Experimentally, BeSe (F-43m) has an electronic permittivity of 6.1. Calculations on beryllium selenide (space group P-3m1) with hybrid DFT (HSE06) yield an electronic part of the relative permittivity (ε_el) of 4.93, a n of 2.22, a birefringence Δn of 0.243, a reflectance in the transparent region below the gap of 0.144 and an electronic polarizability of 4.99 Å³ per formula unit.
Calculations on CsGeB3O7 (space group Pna21) with hybrid DFT (HSE06) yield an electronic part of the relative permittivity (ε_el) of 2.46, a n of 1.57, a birefringence Δn of 0.043, a reflectance in the transparent region below the gap of 0.049 and an electronic polarizability of 12.9 Å³ per formula unit.
With r2SCAN and r2SCAN+rVV10, we obtain for Mg2In2Se5 (space group P-3m1) an electronic part of the relative permittivity (ε_el) of 6.30, an ionic dielectric constant of 5.69, a n of 2.51, a birefringence Δn of 0.086, a reflectance in the transparent region below the gap of 0.185 and an electronic polarizability of 35.1 Å³ per formula unit.
With r2SCANh, we obtain for ordered AgIn0.5Ga0.5O2 (space group C2/m) an electronic part of the relative permittivity (ε_el) of 4.99, a frequency of the lowest Γ-point optical mode of 71 cm-1 and a highest phonon frequency at Γ with the non-analytical term correction of 675 cm-1.
With DFT (r2SCAN), we obtain for Y2ZrO5 (space group Pnma) an electronic part of the relative permittivity (ε_el) of 4.67, an ionic dielectric constant of 15.6, a n of 2.16, a birefringence Δn of 0.059, a reflectance in the transparent region below the gap of 0.135 and an electronic polarizability of 12.4 Å³ per formula unit.
With hybrid DFT (HSE06), we obtain for K2YNb5O15 (space group Cmmm) an electronic part of the relative permittivity (ε_el) of 4.93, a n of 2.22, a birefringence Δn of 0.133, a reflectance in the transparent region below the gap of 0.144 and an electronic polarizability of 41.8 Å³ per formula unit.
Calculations on KSbS2 (space group C2/c) with DFT (r2SCAN) yield an electronic part of the relative permittivity (ε_el) of 5.31.
With r2SCAN and r2SCAN+rVV10, we obtain for Ga3AsTe2Se (space group Cm) an electronic part of the relative permittivity (ε_el) of 9.51, an ionic dielectric constant of 2.94, a n of 3.08, a birefringence Δn of 0.091, a reflectance in the transparent region below the gap of 0.260 and an electronic polarizability of 33.5 Å³ per formula unit.
With DFT (r2SCAN), we obtain for BaSrScTaO6 (space group I-4) an electronic part of the relative permittivity (ε_el) of 4.43, a frequency of the lowest Γ-point optical mode of 31 cm-1, a highest phonon frequency at Γ with the non-analytical term correction of 828 cm-1 and an average polar-mode frequency ⟨ω⟩ of 51 cm-1.
With hybrid DFT (HSE06), we obtain for tricadmium silicate (space group P4/nmm) an electronic part of the relative permittivity (ε_el) of 3.75, a n of 1.94, a birefringence Δn of 0.016, a reflectance in the transparent region below the gap of 0.102 and an electronic polarizability of 13.3 Å³ per formula unit.
Measurements on La2O3 (P-3m1) find an electronic permittivity of 4 (from refractive index squared). Calculations on hexagonal lanthanum oxide with DFT (r2SCAN) yield an electronic part of the relative permittivity (ε_el) of 4.45, a frequency of the lowest Γ-point optical mode of 102 cm-1, a highest phonon frequency at Γ with the non-analytical term correction of 558 cm-1 and an average polar-mode frequency ⟨ω⟩ of 195 cm-1.
Calculations on Ba2HfO4 (space group I4/mmm) with hybrid DFT (HSE06) yield an electronic part of the relative permittivity (ε_el) of 3.87, a n of 1.97, a birefringence Δn of 0.021, a reflectance in the transparent region below the gap of 0.106 and an electronic polarizability of 13.7 Å³ per formula unit.
With DFT (r2SCAN), we obtain for Ba3PtAl10O20 (space group C2/m) an electronic part of the relative permittivity (ε_el) of 3.19, an ionic dielectric constant of 6.72, a n of 1.79, a birefringence Δn of 0.047, a reflectance in the transparent region below the gap of 0.080 and an electronic polarizability of 42.8 Å³ per formula unit.
With hybrid DFT (HSE06), we obtain for Ba2SeO5 (space group I4mm) an electronic part of the relative permittivity (ε_el) of 3.06, a n of 1.75, a birefringence Δn of 0.053, a reflectance in the transparent region below the gap of 0.074 and an electronic polarizability of 13.3 Å³ per formula unit.
With hybrid DFT (HSE06), we obtain for CuPtF6 (space group P-1) an electronic part of the relative permittivity (ε_el) of 2.95, a n of 1.72, a birefringence Δn of 0.048, a reflectance in the transparent region below the gap of 0.070 and an electronic polarizability of 9.09 Å³ per formula unit.
With hybrid DFT (HSE06), we obtain for ZnMnO2 (space group I-42d) an electronic part of the relative permittivity (ε_el) of 3.93, a n of 1.98, a birefringence Δn of 0.003, a reflectance in the transparent region below the gap of 0.108 and an electronic polarizability of 5.90 Å³ per formula unit.
With DFT (r2SCAN), we obtain for CeHf3O8 (space group P-1) an electronic part of the relative permittivity (ε_el) of 5.10, an ionic dielectric constant of 19.6, a n of 2.26, a birefringence Δn of 0.071, a reflectance in the transparent region below the gap of 0.149 and an electronic polarizability of 20.2 Å³ per formula unit.
Calculations on Na2BaCoV2O8 (space group P-3) with r2SCAN+U and HSE06 yield an electronic part of the relative permittivity (ε_el) of 3.52, an ionic dielectric constant of 8.06, a n of 1.88, a birefringence Δn of 0.035, a reflectance in the transparent region below the gap of 0.093 and an electronic polarizability of 20.3 Å³ per formula unit.
With hybrid DFT (HSE06), we obtain for Ca2ZnP2 (space group Cmc21) an electronic part of the relative permittivity (ε_el) of 7.95, a n of 2.82, a birefringence Δn of 0.048, a reflectance in the transparent region below the gap of 0.227 and an electronic polarizability of 18.3 Å³ per formula unit.
With HSEsol, we obtain for germanium selenide (space group P63mc) an electronic part of the relative permittivity (ε_el) of 6.18, a frequency of the lowest Γ-point optical mode of -9 cm-1 and a highest phonon frequency at Γ with the non-analytical term correction of 292 cm-1.
With hybrid DFT (HSE06), we obtain for wurtzite beryllium sulfide (space group P63mc) an electronic part of the relative permittivity (ε_el) of 4.90, a n of 2.21, a birefringence Δn of 0.024, a reflectance in the transparent region below the gap of 0.143 and an electronic polarizability of 3.90 Å³ per formula unit.
Calculations on MgMnGaO4 (space group P4122) with r2SCAN+U and HSE06 yield an electronic part of the relative permittivity (ε_el) of 3.92, an ionic dielectric constant of 5.98, a n of 1.98, a birefringence Δn of 0.138, a reflectance in the transparent region below the gap of 0.108 and an electronic polarizability of 8.53 Å³ per formula unit.
With r2SCAN+U and HSE06, we obtain for lithium manganate(V) (space group Pmn21) an electronic part of the relative permittivity (ε_el) of 3.16, an ionic dielectric constant of 3.63, a n of 1.78, a birefringence Δn of 0.047, a reflectance in the transparent region below the gap of 0.078 and an electronic polarizability of 8.25 Å³ per formula unit.
With hybrid DFT (HSE06), we obtain for Cr2Ta2O11 (space group R-3m) an electronic part of the relative permittivity (ε_el) of 4.35, a n of 2.09, a birefringence Δn of 0.200, a reflectance in the transparent region below the gap of 0.124 and an electronic polarizability of 26.4 Å³ per formula unit.
With hybrid DFT (HSE06), we obtain for full-Heusler Fe2NbAl (space group Fm-3m) an electronic part of the relative permittivity (ε_el) of 22.1, a n of 4.70, a birefringence Δn of 0.000, a reflectance in the transparent region below the gap of 0.421 and an electronic polarizability of 10.6 Å³ per formula unit.
With hybrid DFT (HSE06), we obtain for K2Cu(CO3)2 (space group Fdd2) an electronic part of the relative permittivity (ε_el) of 2.47, a n of 1.57, a birefringence Δn of 0.173, a reflectance in the transparent region below the gap of 0.049 and an electronic polarizability of 12.1 Å³ per formula unit.
With hybrid DFT (HSE06), we obtain for CuSbAsO6 (space group C2/c) an electronic part of the relative permittivity (ε_el) of 3.96, a n of 1.99, a birefringence Δn of 0.149, a reflectance in the transparent region below the gap of 0.110 and an electronic polarizability of 11.6 Å³ per formula unit.
With DFT (r2SCAN), we obtain for NaCdAsO4 (space group Pnma) an electronic part of the relative permittivity (ε_el) of 3.06, an ionic dielectric constant of 3.96, a n of 1.75, a birefringence Δn of 0.026, a reflectance in the transparent region below the gap of 0.074 and an electronic polarizability of 9.32 Å³ per formula unit.
With hybrid DFT (HSE06), we obtain for Cs4Au6S5 (space group P31m) an electronic part of the relative permittivity (ε_el) of 4.19, a n of 2.05, a birefringence Δn of 0.214, a reflectance in the transparent region below the gap of 0.118 and an electronic polarizability of 58.1 Å³ per formula unit.
With DFT (r2SCAN), we obtain for Cu2AuPS4 (space group I-42m) (remark: has imaginary modes) an electronic part of the relative permittivity (ε_el) of 9.71, a n of 3.12, a birefringence Δn of 0.148, a reflectance in the transparent region below the gap of 0.264, an electronic polarizability of 26.0 Å³ per formula unit and a highest polar LO phonon frequency of 485 cm-1.
Measurements on Zr3N4 (phase not stated) find a refractive index of 3.2. Calculations on Zr3N4 (space group Pnma) with hybrid DFT (HSE06) yield an electronic part of the relative permittivity (ε_el) of 8.72, a n of 2.95, a birefringence Δn of 0.133, a reflectance in the transparent region below the gap of 0.244 and an electronic polarizability of 15.0 Å³ per formula unit.
Calculations on Ca3IrO6 (space group R-3) with r2SCAN and HSE06 yield an electronic part of the relative permittivity (ε_el) of 4.31, an ionic dielectric constant of 7.69, a n of 2.08, a birefringence Δn of 0.076, a reflectance in the transparent region below the gap of 0.122 and an electronic polarizability of 17.3 Å³ per formula unit.